{"compound": "HgMg₃O₄", "space_group": "Cmmm", "system": "temp. 300 K", "method": "r²SCAN", "lattice contribution to the thermal conductivity along a within one grain of size 100 nm [W/m·K]": 2.6, "lattice thermal conductivity κ_L of an individual 100 nm crystallite along the b axis [W/m·K]": 2.5, "lattice contribution to the thermal conductivity along c within one grain of size 100 nm [W/m·K]": 4.2}
{"compound": "InGaF6", "space_group": "R-3", "method": "r²SCAN", "shortest Ga–F bond length [Å]": 1.89, "shortest In–F bond length [Å]": 2.08}
{"compound": "SnGa₂Zn₃", "space_group": "C2/m", "system": "recoil-free γ-ray resonance absorption by tin-119", "method": "r²SCAN", "δ(Sn) relative to CaSnO₃ or SnO₂ [mm/s]": 2.59, "Mössbauer quadrupole splitting of tin [mm/s]": 0.33, "V_zz(Sn) [×10²¹ V/m²]": -3.88, "asymmetry parameter η of the Sn EFG tensor": 0.32}
{"compound": "Hg₃Cd₃SeTe₅", "space_group": "Pmm2", "method": "Stillinger-Weber (force field)", "bulk modulus [GPa]": 44}
{"compound": "DyCd₃", "space_group": "I4/mmm", "system": "-1.2% [110] uniaxial strain", "method": "GGA-PBEsol", "average DOS within approximately ±0.4 eV of the Fermi level [states/eV per atom]": 1.403, "strain energy E_s [meV per atom]": -16.21, "longitudinal stress in uniaxial tension (+) or compression (−) [GPa]": -0.316}
{"compound": "black P", "method": "SCAN+rVV10", "cell volume per atom [Å3/atom]": 19.6, "experimental value": "volume 19.03 Å³/atom (293 K, diffraction)"}
{"compound": "Ba2CaB2N4", "space_group": "R-3m", "system": "(10-14) surface", "method": "r²SCAN+rVV10", "remark": "may be polar", "surface energy per unit area [J m⁻²]": 1.18}
{"compound": "Hf3AlC2 MAX phase", "space_group": "P63/mmc", "method": "r²SCAN", "formation enthalpy [eV per atom]": -0.90}
{"compound": "Ba₃CoC₃N₃", "space_group": "P6₃/m", "method": "r²SCAN+SOC", "remark": "The undoped crystal's own electrons and holes change the coefficient by 10 μV/K or more up to 10¹⁸ per cm³ at 600 K and up to 10¹⁹ at 900 K, and the second set's often at heavier doping and lower temperature too. Those values hang on the gap, and on giving electrons and holes the same relaxation time. r2SCAN usually makes a gap too narrow. HSE06 gives these bands a gap of 1.18 eV", "intrinsic S at 600 K [uV/K]": -125, "intrinsic S at 900 K [uV/K]": -68}
{"compound": "Al₄Pd₅Sc", "space_group": "P4/mmm", "method": "r²SCAN", "shortest Pd–Al bond length [Å]": 2.61, "shortest Sc–Pd bond length [Å]": 2.89}
{"compound": "VCeOSe₂", "space_group": "C2/m", "method": "r²SCAN", "magnetization [T]": 0.37, "electron spin polarisation at ε_F [%]": 97}
{"compound": "CaBa₃Te₄", "space_group": "Cmmm", "system": "biaxially strained by +1% in the (001) plane", "method": "GGA-PBEsol", "remark": "without LO-TO splitting", "maximum zone-center phonon frequency (no LO-TO splitting) [cm-1]": 154}